[DFT-LDA] Sb2SSe2, sheet, two layers, parallel, Se over Se: calculated band gap = 0.32 eV
[r2SCAN+rVV10] Bi2CdBa (I4/mmm, no. 139): Bader partial charge averaged over Ba sites = 1.25 e, Bader partial charge averaged over Cd sites = 0.19 e, Bader partial charge averaged over Bi sites = -0.72 e
[r2SCAN+U] ZrFe2F8 (C2/m, no. 12): calculated minimum vertical gap between the valence and conduction bands = 3.07 eV
[r2SCAN meta-GGA] Sc2Se3O9 (P6_3/m, no. 176), evaluated at temperature T = 300 K: median group speed of heat-carrying modes in the direction of best heat conduction = 2.1 km/s
[r2SCAN meta-GGA] Sc3Ga2Al (P4/mmm): C11 = 98.3 GPa, C12 = 73.4 GPa, C13 = 75.6 GPa, C33 = 93.5 GPa, C44 = 82.0 GPa, C66 = 82.3 GPa
[DSH] ordered Mg0.6Zn0.4O (C2/m, no. 12), ε_biax = -0.75% in the (010) plane: calculated smallest direct gap = 6.606 eV
[HSEsol] B2 NiGa (Pm-3m): volume per atom = 11.6 A^3/atom [experiment: volume = 12.02 Å³/atom (diffraction)]
[r2SCAN meta-GGA] Sn2Cu2La (I4/mmm, no. 139): optical dielectric constant (real part, 633 nm) = 2.1, imaginary part of the dielectric constant at a wavelength of 633 nm = 16
[HSE06 hybrid DFT] CdTlBrCl2 (Cmcm, no. 63): calculated band gap = 3.62 eV
[GFN1-xTB (tight binding)] Al5GaPAs5 (P3m1, no. 156), ε_biax = +2.4% in the (0001) plane: volume per atom = 22.7 A^3/atom
[r2SCAN+rVV10] CuFe2Zr3 (P4/mmm, no. 123), (1 0 1)-oriented surface, t_film = 8.9 Å: surface formation energy = 2.56 J m⁻²
[r2SCAN+rVV10] La4Bi2PSe (P2/m): Drude plasma energy ħΩ_p = 2.99 eV, rms band velocity at the Fermi level = 5.91 ×10⁵ m/s, bulk resistivity × electron mean free path = 32.6 ×10⁻¹⁶ Ω m², ωp,min = 2.91 eV, maximum plasma frequency = 3.04 eV, electrical resistivity times electron mean free path (ρ·λ) for transport along the best axis = 31.9 ×10⁻¹⁶ Ω m²
[DFT (PBEsol)] YLiPo2 (R-3m, no. 166), (11-20)-oriented surface, t_film = 13.1 Å: surface ionization potential (IP) = 4.57 eV
[PBEsol+SOC] PbCo5Ge (P4/mmm, no. 123): calculated band gap = 0.00 eV
[r2SCAN and r2SCAN+rVV10] TaBa3As3O (Pnma, no. 62): static k value = 13.3
[r2SCAN+U] PuKRb2F6 (P2_1/c, no. 14): formation energy per atom = -3.43 eV/atom
[r2SCAN meta-GGA] RbVO2(IO3)2 (P-1), at 300 K: lattice thermal conductivity (kL) = 0.87 W/(m K), lattice thermal conductivity κ_pure of isotopically pure material = 0.87 W/(m K), κph with boundary scattering for 100 nm grains = 0.80 W/(m K), lattice thermal diffusivity αL = 0.45 mm²/s, isochoric volumetric heat capacity = 1.94 MJ/(m³ K), mode-heat-capacity-weighted average anharmonic linewidth as a percentage of frequency = 4.1
[r2SCAN meta-GGA] Cr4Y3LaO12 (Pm, no. 6): θCW = -182 K, spin-wave velocity vsw (maximum) = 11 km/s
[r2SCAN meta-GGA] AgAsTeO6 (P-31c), at 300 K: κph ∥ a = 6.1 W/(m K), phonon thermal conductivity along b = 6.1 W/(m K), c-axis phonon thermal conductivity kph = 1.1 W/(m K)
[r2SCAN meta-GGA] PtRa2H6 (Cmce, no. 64): average electron effective mass = 0.47 m_0
[r2SCAN+rVV10, averaged at 300 K] Sc3InS6 (I41/amd): average hole effective mass = 1.75 m_0
[r2SCAN meta-GGA] MnScC2 (P6_3/mmc, no. 194) (remark: metallic, and in good metals electrons carry most of the heat): bulk-to-shear modulus ratio = 1.36, speed of sound (longitudinal) = 8.45 km/s, transverse wave speed cT = 5.15 km/s, average acoustic velocity = 5.69 km/s, Debye temperature (ΘD) = 770 K, glass limit of κ_lat = 2.2 W/(m K)
[r2SCAN meta-GGA] Ni2MoSi2 (P4/mbm, no. 127), Sb atom occupying a Si lattice site, 1 out of 12: substitution energy = 2.66 eV
[r2SCAN meta-GGA] Sn6Mn4La (I-42m, no. 121): elastic shear modulus = 32.0 GPa, Young's modulus E = 77.8 GPa, Poisson's ratio = 0.22, mass per unit volume = 7.22 g/cm³, hydrostatic bulk modulus = 45.4 GPa, universal elastic anisotropy (AU) = 0.25
[SevenNet-l3i5+D3(BJ) (machine-learned potential)] TiSe2 (Pca21): volume per atom = 19.9 A^3/atom [experiment: TiSe2 (P-3m1): volume = 21.80 Å³/atom (diffraction)]
[r2SCAN meta-GGA] Cu2CaF9 (P321, no. 150), (01-12)-oriented surface, CuF2-terminated, with F beneath, from the bulk band edges (remark: The electron affinity lies outside the usual range, so it may be wrong): surface ionization potential (IP) = 9.29 eV
[r2SCAN meta-GGA] ScPa2B6C3 (P6/mmm, no. 191): DOS at the Fermi level = 0.48 per eV per atom
[r2SCAN meta-GGA] TaZrSr2O6 (C2/m, no. 12): magnetic moment = 0.00 μB per atom
[r2SCAN with HSE06 band edges] WBa2O3F4 (Cc, no. 9), missing O atom, Wyck. 4a, frac. coords. 0.06 0.41 0.18 (remark: further charges may be stable): emission FWHM at 300 K for hole capture in charge state +1 = 0.80 eV
[optB86b-vdW] lawrencite (FeCl2) (R-3m, no. 166): spin moment per Fe atom = 3.46 μ_B [experiment: ordered moment = 4.4 μB (hexagonal, for Fe, neutron diffraction)]
[r2SCAN+rVV10 with HSE06 band edges] 1L-CdPSe3/1L-HfNI: CBM of CdPSe3 relative to HfNI = -0.005 eV
[PBEsol+DMFT at 600 K with a fixed double counting] Fe2VGe (Fm-3m), double counting: fixed, bands: pbesol, kelvin: 600: magnetic-ion PDOS normalized to the total DOS at the poorer DMFT gap edge (0 when the gap is absent or determined by a wide band) = 0.00 %